Computed values

Li2PbGeCl6 [R3, No. 146] by PBEsol -> static dielectric constant ε0 18
NaScVBr6 [P-31c, No. 163] by r2SCAN+U+rVV10 -> magnetization M 0.3 Bohr magnetons per atom
LaRhPt2Ga4 [R-3m, No. 166] by r2SCAN -> spectral width of the indefinite-permittivity range 0.00 eV, average interband ε₂ between 800 and 2500 nm 34
Tl2CuNiF6 [P4/mmm, No. 123] by r2SCAN+U -> Vzz(Ni) 0.59 ×10²¹ V/m², Ni-site field-gradient asymmetry parameter 0.03, unsigned quadrupole coupling constant (QCC) of Ni 2.29 MHz, highest pure quadrupole resonance frequency of nickel 1.15 MHz
Pd3Se2 [R32, No. 155] by r2SCAN -> reflectance at 450 nm 53 %, reflectance at 550 nm 63 %, reflectance at 633 nm 56 %, reflectance at 650 nm 57 %
topaz-type Al2GeO4F2, conduction-band electrons by r2SCAN + spin-orbit coupling -> thermopower S with 1e+18 carriers/cm³ at 600 K -482 μV K⁻¹, thermopower S with 1e+19 carriers/cm³ at 600 K -287 μV K⁻¹, thermopower S with 1e+20 carriers/cm³ at 600 K -116 μV K⁻¹
CeFeSi [P4/nmm, No. 129] by r2SCAN -> magnetization M 0.0 Bohr magnetons per atom
Ga2Se3 [C222_1, No. 20] by a learned potential, on a structure that the potential relaxed and DFT didn't -> volume after relaxation with a machine-learning interatomic potential instead of DFT 24.83 Å3/atom, energy of formation ΔEf from a machine-learned interatomic potential at the geometry optimized with that potential rather than DFT -0.666 eV per atom, ML-potential decomposition energy (negative if stable, structure relaxed by the potential and not by DFT) 83 meV per atom [measured: Ga2Se3 (Cc): volume 24.56 Å³/atom (diffraction); Ga2Se3 (cubic, F-43m): formation enthalpy -408.8 kJ/mol (298 K)]
Rb3NaCe2S6 [C2/m, No. 12] by r2SCAN+rVV10 -> minimum cerium–sulfur bond distance d_min 2.74 Å, minimum sodium–sulfur bond distance d_min 2.93 Å, minimum rubidium–sulfur bond distance d_min 3.22 Å
Sc4Os7Ge6 [Im-3m, No. 229], neutral Sc-site vacancy (VSc), 34-atom supercell by BEEF-vdW -> DOS near EF (about ±0.4 eV) 0.758 states/eV per atom
TiTaMnIr, (110) film, about 9 Å thick by r2SCAN (remark: doubtful) -> magnetization M 0.2 Bohr magnetons per atom
In3PAsSb [Pm, No. 6], -3.6% strain along the [100] axis, no transverse cell relaxation by SOGGA (remark: doubtful) -> optical constant k at λ = 589 nm 1.396
4H-SiC, S on the C site complexed with interstitial C (S_C–C_i) by HSE06 (remark: S_C–C_i(0) has rearranged away from the named sites) -> complex binding energy (S_C (q = +1) + C_i (q = -1) ⇌ (S_C–C_i) (q = 0), energy released on pairing) 2.69 eV
Li3RhNp2Se6 [C2/m] by r2SCAN -> energy above hull (E_hull) 73 meV per atom, cohesive energy (E_coh) 4.23 eV per atom, D_calc 6.60 g/cm^3, ΔHf (incl. SOC) -1.360 eV per atom
Ta3V2C5, (100) slab, ~9 Å thick ({211} of the parent cubic lattice), outermost Ta replaced by W by r2SCAN -> vacuum work function 4.5 eV
ZnAlVO4 [Imma, No. 74] by r2SCAN+U -> magnetization M 0.0 Bohr magnetons per atom
Ni9Sn2Te [P4/mmm, No. 123] by r2SCAN -> spectral width of the indefinite-permittivity range 0.00 eV, average interband ε₂ between 800 and 2500 nm 50
Fe2(SeO3)3·H2O [P2_1/c, No. 14] by r2SCAN+U -> number of electrons in occupied 2p states per O atom 5.0, centre of gravity of the occupied O 2p states with respect to the top of the valence band -2.91 eV
MgPtTe [F-43m] by r2SCAN -> number of electrons in occupied 5d states per Pt atom 9.3, band center ε_5d − EF of occupied Pt states -4.06 eV, number of electrons in occupied 5s states per Te atom 1.8, band center ε_5s − EF of occupied Te states -13.14 eV, number of electrons in occupied 5p states per Te atom 4.6, band center ε_5p − EF of occupied Te states -5.03 eV
Ni2Cu3Al [Cmmm, No. 65] by r2SCAN -> ε1 at 633 nm -6.6, optical dielectric constant (imaginary part, 633 nm) 19
Ga7N3P3As [Imm2] by PBEsol -> E_form -0.3 eV per atom
Ca3MoO6 [R-3], interstitial Zn by r2SCAN, against HSE06's band edges -> donor depth below Ec 0.65 eV, trap depth of the deepest defect level, relative to the nearest band edge 0.96 eV
Ag2BiAlS4 [Pmn2_1, No. 31], for T = 300 K by r2SCAN -> median group velocity vg of the heat carriers in the direction of maximum thermal conductivity 1.4 km/s, median τ of heat-carrying phonons along the κ_max direction 6.7 ps
ordered BaSe0.25S0.75 [Cmmm, No. 65], p-type conduction by r2SCAN + spin-orbit coupling -> peak relaxation-time-normalized power factor at 300 K 23 ×10¹⁰ W/(m K² s), peak relaxation-time-normalized power factor at 600 K 56 ×10¹⁰ W/(m K² s), peak relaxation-time-normalized power factor at 900 K 76 ×10¹⁰ W/(m K² s)
I4/mmm ZrAl3(001) on P-3m1 Rb2PtC2(10-10) by r2SCAN+rVV10 with HSE06 band edges (remark: this method failed a lab check: a barrier's change between two metals on one substrate) -> n-type barrier height 1.36 eV, p-type barrier height 0.13 eV
Mg3In2Sn6 [P-1, No. 2] by r2SCAN -> density of states at the Fermi energy including spin-orbit interaction 0.43 per eV per atom
Sr2GaZrS5 [Cmc2_1, No. 36] by r2SCAN -> Sr 4d contribution to N(EF) in states per eV per Sr atom 0.058, Ga 4s contribution to N(EF) in states per eV per Ga atom 0.23, Ga 4p contribution to N(EF) in states per eV per Ga atom 0.10, Zr 4d contribution to N(EF) in states per eV per Zr atom 1.06, S 3p contribution to N(EF) in states per eV per S atom 0.059
YRu2Zn2C [P4/mmm] by HSE12s -> incompressibility 170 GPa
Sc2ZrO5 [Cmcm] by Boltzmann equation in r2SCAN -> Wigner coherence term as a fraction of the total lattice thermal conductivity at 300 K (r2SCAN, Boltzmann transport) 3.66 %, κL,max/κL,min at 300 K (r2SCAN, BTE) 1.41, lowest principal lattice thermal conductivity at 300 K from the phonon Boltzmann equation with r2SCAN force constants 10.30 W/(m·K), mean phonon Γ/ω at 300 K (r2SCAN BTE) 1.57 %, lattice thermal conductivity (κxx + κyy + κzz)/3 at 300 K (r2SCAN, BTE) 12.82 W/(m·K), r²SCAN κl,avg at T = 300 K and grain size d = 20 nm 4.67 W/(m·K)
La5Sb4Te [Immm, No. 71] by r2SCAN+rVV10 -> Vzz(Te) -2.40 ×10²¹ V/m², Te-site field-gradient asymmetry parameter 0.83
Ir4ZnAl3 [R-3m, No. 166] by r2SCAN -> minimum iridium–aluminum bond distance d_min 2.56 Å, minimum iridium–zinc bond distance d_min 2.60 Å
Fe4SnAs12 [Im-3, No. 204] by r2SCAN -> band center ε_4s − EF of occupied As states -10.97 eV, number of electrons in occupied 4p states per As atom 3.4, band center ε_4p − EF of occupied As states -3.56 eV